mBJ predicts that antiperovskite K3AuO (-1.5% biaxial strain in the (001) plane) has a calculated smallest direct gap of 1.747 eV.
r2SCAN meta-GGA predicts that Na3BO3 (P63/m) has a formation energy of -2.12 eV/atom.
r2SCAN meta-GGA predicts that HfMo2O8 (P4/nnc) has a formation energy of -2.53 eV/atom.
r2SCAN meta-GGA predicts that Ni2PtZnAl2 (P-3m1) has a shear modulus of 41 GPa and a Young's modulus of 115 GPa.
MS2 gives zinc blende BeS (F-43m) (+3% uniaxial strain along [111]) a volume of 14.5 Å³/atom.
DFT (PBE) predicts that a (311)-oriented surface of TlSe (Fm-3m) has a work function of 4.82 eV.
r2SCAN meta-GGA predicts that V2W2GeC3 (P-6m2) (no spin) has a density of 10.70 g/cm³, a cohesive energy of 6.75 eV/atom and a states at Fermi level of 0.603 per eV per atom.
As measured, La3Se4 (I-43d) has a volume of 26.45 Å³/atom (diffraction). r2SCAN meta-GGA predicts that Th3P4-type La3Se4 (no spin) has a volume of 26.9 Å³/atom.
Our DFT code (r²SCAN) predicts that GaAs doped to 10^17.9 cm⁻³ with zinc, grown at 1000 °C in 10^−1.5 bar of hydrogen with the anion chemical potential a fraction 0.7 of the way from the anion-poor to the anion-rich limit, and subsequently annealed at 425 °C has a log10 of the holes per cm³ of 17.83, a log10 of the compensating charge per cm³ of 14.87, a log10 of the solubility per cm³ of 20.83 and a supersaturation of -1.48 eV.
VASP (PBE+U) gives the Li–O pair in the 10 nm Ga17In19N36 layer a level above the valence edge of 0.6689 eV, a log10 of the SRH lifetime of -9.22 s and an internal quantum efficiency at 1000 A/cm² of 1.30 %.
r²SCAN+rVV10 gives K2HgBr4 (Pbam) a net magnetic moment of 0.00 μB/atom.
DFT (PBEsol) predicts that GaAlN2 (P3m1) (+2.4% biaxial strain in the (0001) plane) has a hole mass (harmonic mean over directions) of 0.649 m_e, a shear modulus (Hill average) of 109.2 GPa, a Young's modulus (Hill average) of 269.1 GPa, an elastic constant C11 of 320.7 GPa and an elastic constant C12 of 98.20 GPa.
r2SCAN meta-GGA gives RhVO4 (C2/m) a volume of 10.2 Å³/atom.
DFT (PBE) predicts that CaTa2O6 (C2/m) has a density of 6.49 g/cm³, an energy above competing phases of 25 meV/atom and a cohesive energy of 7.09 eV/atom.
In experiments on VC (Fm-3m), the shear modulus is 157 GPa (298 K), the Young's modulus is 434 GPa (297 K) and the Poisson's ratio is 0.22 (cubic). SevenNet-l3i5 (machine-learned potential) gives B1 VC a shear modulus (Hill average) of 151.2 GPa, a Young's modulus (Hill average) of 389.4 GPa, an elastic constant C11 of 669.5 GPa, an elastic constant C12 of 124.3 GPa, an elastic constant C44 of 99.62 GPa and a Poisson's ratio (Hill average) of 0.288.
r²SCAN+rVV10 predicts that AlIrS3 (R3c) has a formation energy of -0.85 eV/atom.
r2SCAN meta-GGA gives TlPbVO4 (Ama2) a density of 6.80 g/cm³ and a cohesive energy of 4.91 eV/atom.
r2SCAN meta-GGA predicts that VCr2C2 (Cmcm) has a density of 6.24 g/cm³ and a states at Fermi level of 0.55 per eV per atom.
DFT (PBE) gives LiBeTaO4 (I-4) a formation energy of -2.61 eV/atom.
DFT (PBEsol) gives SnIn2 (Fm-3m) a shear modulus (Hill average) of 7.87 GPa, a Young's modulus (Hill average) of 22.17 GPa, an elastic constant C11 of 46.91 GPa, an elastic constant C12 of 37.05 GPa, an elastic constant C44 of 10.78 GPa and a Poisson's ratio (Hill average) of 0.408.
r²SCAN+rVV10 predicts that EuBiThO5 (P4/nmm) has a volume of 15.4 Å³/atom.
r2SCAN meta-GGA predicts that Hf2Ru2Rh4B (I4/mmm) has a net magnetic moment of 0.00 μB/atom.
r2SCAN meta-GGA gives KYMn2Te4 (Cm) a density of 4.78 g/cm³ and a cohesive energy of 3.63 eV/atom.
r²SCAN+rVV10 predicts that Cu2ZnSiTe4 (Pmm2) has a formation energy of -0.17 eV/atom.
When PbS (Fm-3m) is measured, the smallest direct gap is 0.41 eV (rocksalt, 300 K, direct). GW (G₀W₀@LDA) gives galena (PbS) (Fm-3m) a calculated smallest direct gap of 0.612 eV.
r2SCAN meta-GGA predicts that ScZrPt (P4/nmm) has a calculated band gap of 0.00 eV.
r²SCAN+rVV10 predicts that Nb2I5Cl (P-1) has a density of 5.58 g/cm³, an energy above competing phases of 16 meV/atom and a cohesive energy of 3.55 eV/atom.
r2SCAN meta-GGA gives AgNbO3 (Ima2) a hole mass in the heaviest direction of 5.80 mₑ, a holes' distance to the next band at their edge of 0.23 eV, an electrons' least distance to the next band, among the states near their edge of 0.26 eV, a holes' least distance to the next band, among the states near their edge of 0.00 eV and a complexity factor of the electrons of 1.0.
r2SCAN meta-GGA gives Li2CdSi (Pmma) a formation energy of -0.18 eV/atom.
HSE06 hybrid DFT gives Rb2AuSb (Cmcm) a calculated band gap of 1.67 eV.
r2SCAN meta-GGA predicts that CaBe3O4 (Ama2) has a formation energy of -2.97 eV/atom.
PBEsol+DMFT at 600 K with a fixed double counting gives NbCrB4 (P6/mmm) (double counting: fixed, kelvin: 600) a magnetic ions' share of the states at the poorer edge of the gap by DMFT, taken as 0 if there is no gap or a wide band sets it of 0.0 %.